Computed values

Compound	Symmetry	Case	Theory	Result	observed
orthorhombic Ag₃PS₄	Pmn2₁, no. 31	-	HSE06	calculated minimum direct energy gap 2.24 eV	band gap 2.43 eV (powder, diffuse reflectance)
orthorhombic MgCdTe₂	Pmn2₁, no. 31	antisite Te on the Cd sublattice, defect formation energy minimized over growth conditions	r2SCAN+rVV10 with HSE06 band edges	defect formation energy at the valence band maximum (q = +2) 0.76 eV; defect formation energy at the valence band maximum (q = +1) 0.99 eV; defect formation energy at the valence band maximum (q = 0) 1.58 eV; defect formation energy at the valence band maximum (q = -1) 3.16 eV; defect formation energy at the valence band maximum (q = -2) 4.53 eV	-
hexagonal ScRh₆Ge₄	P6̄m2, no. 187	-	r2SCAN	Bader partial charge averaged over Sc sites 1.70 e; Bader partial charge averaged over Rh sites -0.48 e; Bader partial charge averaged over Ge sites 0.30 e	-
rhombohedral Sc₅AlGaN₇	R3m, no. 160	-	MACE-MPA-0 (machine-learned potential)	mean atomic volume 10.8 A^3/atom	-